Calculated properties

orthorhombic Li₂HPO₄ in Pmn2₁
functional: r2SCAN
formation energy relative to the convex hull: 35 meV per atom
cohesion energy: 4.77 eV atom⁻¹
mass per unit volume: 2.32 g cm⁻³

WRu5 in Amm2
functional: r2SCAN
bare conduction-electron plasma energy Ep: 6.32 eV
minimum unscreened plasma energy over polarizations: 5.19 eV
energy of the lowest plasmon mode: 10.98 eV
percentage of solar radiation absorbed by an opaque slab: 30 %
T_lum (film thickness 10 nm): 8 %
hyperbolic spectral bandwidth Δ(ħω): 0.00 eV

tetragonal ULi₃O₄ in I4/mmm, +3% uniaxial strain along [100]
functional: PBEsol
lowest optical phonon frequency at Γ (imaginary shown as negative): 124.1 cm^-1

tetragonal PtFeW₂ in I4/mmm
functional: r2SCAN
reflectivity at 450 nm: 59 %
reflectivity at 550 nm: 59 %
reflectivity at 633 nm: 63 %
reflectivity at 650 nm: 64 %

VRh3 in Pm-3m, +0.75% uniaxial strain along [111]
functional: HSE06
volume: 13.3 A^3/atom
experiment: unstrained VRh3 (Pm-3m): volume 13.66 Å³/atom (diffraction)

InAlSe3 in Cmc21
functional: r²SCAN+rVV10
net spin moment: 0.00 μB/atom

cubic Mg₈Na₁₂GeTe₁₂ in Im-3
functional: r2SCAN
net spin moment: 0.00 μB/atom

tetragonal SnPdSrSi₂ in I4mm
functional: r2SCAN
perceptual lightness L*: 76
a*: 1
b*: -4
CIELAB chroma: 4

monoclinic VCsP₂O₇ in P2₁/c
functional: r²SCAN+U
onset of opposite-spin states below the top of the valence band: 1.66 eV
CBM offset between the two spin channels: 1.28 eV

rhombohedral TaURb₂S₆ in R-3m
functional: r²SCAN+rVV10
formation energy relative to the convex hull: 44 meV per atom
cohesion energy: 4.89 eV atom⁻¹
mass per unit volume: 4.86 g cm⁻³
DFT+SOC formation energy: -1.450 eV atom⁻¹

tetragonal Pd₄ZrMg₃ in P4/mmm
functional: r2SCAN
bare conduction-electron plasma energy Ep: 5.28 eV
minimum unscreened plasma energy over polarizations: 4.88 eV
energy of the lowest plasmon mode: 12.02 eV
LSPR quality factor −ε′/ε″ (λ = 633 nm): 0.79
percentage of solar radiation absorbed by an opaque slab: 30 %
T_lum (film thickness 10 nm): 37 %

monoclinic Pd₄TiZr₂As₄ in Pm
functional: r2SCAN
D(EF): 0.15 per eV per atom

MgZnTe2O8 in P2
functional: PBEsol
mass per unit volume: 5.869 g cm⁻³
avg. NN distance rNN: 1.929 angstrom
lattice parameter a: 4.705 angstrom
unit cell dimension b: 5.633 angstrom
c-axis length: 5.058 angstrom
conventional unit-cell parameter β: 93.47 °

triclinic V₂Bi₄O₁₁ in P-1, neutral O monovacancy (site 5 of 6), 34-atom cell
functional: HSE06
mean outward NN displacement Δr around the defect: 0.283 angstrom
largest atomic shift in the host crystal: 0.696 angstrom

ZnGeN₂ (010)/ZnSe (110) interface
functional: r²SCAN+rVV10 with HSE06 band edges
valence band step from ZnSe to ZnGeN₂: -0.79 eV
conduction band step from ZnSe to ZnGeN₂: 0.13 eV

(Ta₂O₅)₀.₃₇₃(Lu₂O₃)₀.₂₁₄(HfO₂)₀.₄₁₃ glass
functional: r²SCAN+rVV10
remark: a learned potential made the glass; this method failed its lab check; its conductivities tend to be low
harmonic (Allen-Feldman) thermal conductivity at 600 K: 0.841 W/(m·K)

monoclinic Cd₃MgSe₄ in P2₁/m, on the lattice of MgCd3S4
functional: optPBE-vdW
density of states within about 0.4 eV of the Fermi energy: 0.190 states/eV per atom

monoclinic Cu₃TeS₂ in C2/m
functional: r2SCAN
reflectivity at 450 nm: 28 %
reflectivity at 550 nm: 39 %
reflectivity at 633 nm: 40 %
reflectivity at 650 nm: 40 %

rhombohedral Ge₃Sb₂SeTe₅ in R3m
functional: r²SCAN+rVV10
density of states within about 0.4 eV of the Fermi energy: 0.274 states/eV per atom

monoclinic InSbS₃ in Cm
functional: SCAN+rVV10
volume: 23.5 A^3/atom

tetragonal PdSrBN in P4/nmm
functional: r2SCAN
magnitude of the B quadrupole coupling constant: 2.74 MHz
highest-frequency B NQR line: 1.37 MHz
N-site Vzz: -3.55 ×10²¹ V/m²
EFG asymmetry parameter η at the N site: 0.00
magnitude of the N quadrupole coupling constant: 1.75 MHz
highest-frequency N NQR line: 1.32 MHz

monoclinic Mo₃Ti₂ in C2/m
functional: LDA
computed Eg: 0.00 eV

NbS₂, 2D form, +2% uniaxial strain in its plane, at right angles to a shortest lattice vector, other dimensions held
functional: WC
density of states within about 0.2 eV of the Fermi energy: 0.635 states/eV per atom
strain energy: 3.784 meV per atom
2D uniaxial stress σ (positive in tension): 1.830 N/m

orthorhombic In₃PtLaMg in Pmma, -1.5% biaxial strain in the (001) plane
functional: r2SCAN
computed Eg: 0.00 eV

cubic Np₃BaK₄O₁₂ in Im-3m
functional: r²SCAN shifted to the HSE06 gap
photon energy at which the direct absorption coefficient reaches 10 μm⁻¹: 4.36 eV
589 nm absorption coefficient due to k-conserving transitions: 0.00 per μm
η_max of an ideal 0.5 μm thick solar cell (direct transitions only): 0.0 %

monoclinic TmPr₂K₃Te₆ in C2/m
functional: r²SCAN+rVV10
volume: 36.3 A^3/atom

tetragonal GaZn₂Sc in P4/mmm
functional: HSE06
density of states within about 0.4 eV of the Fermi energy: 0.440 states/eV per atom

tetragonal YbCa₂SbBr₃ in P4/mmm
functional: r²SCAN+rVV10 shifted to the HSE06 gap
computed absorption edge offset above Eg: 0.00 eV
photon energy at which the direct absorption coefficient reaches 10 μm⁻¹: 1.91 eV
589 nm absorption coefficient due to k-conserving transitions: 16 per μm
η_max of an ideal 0.5 μm thick solar cell (direct transitions only): 26.1 %

ferroelectric NbLiO₃ in R3c, La replacing Li
functional: DD-RSH-CAM
remark: further charges may be stable
E(+3/+2) - E_VBM: 1.66 eV
E_CBM - E(+3/+2): 4.54 eV
E(+2/+1) - E_VBM: 4.94 eV
E_CBM - E(+2/+1): 1.27 eV

orthorhombic SnAu₅Y₆ in Cmmm, neutral interstitial Y, 36-atom cell
functional: HISS
density of states within about 0.4 eV of the Fermi energy: 0.472 states/eV per atom

orthorhombic Ca₃B₂N₄ in Pnnm, Ca monovacancy, site 2a at 0 0 0, in the growth that favours it most
functional: r²SCAN with HSE06 band edges
remark: further charges may be stable
defect formation energy E^f for a mid-gap Fermi level: 2.58 eV

monoclinic NbCrBa₂S₆ in C2/m
functional: r²SCAN and HSE06
frequency of the highest polar LO mode: 405 cm^-1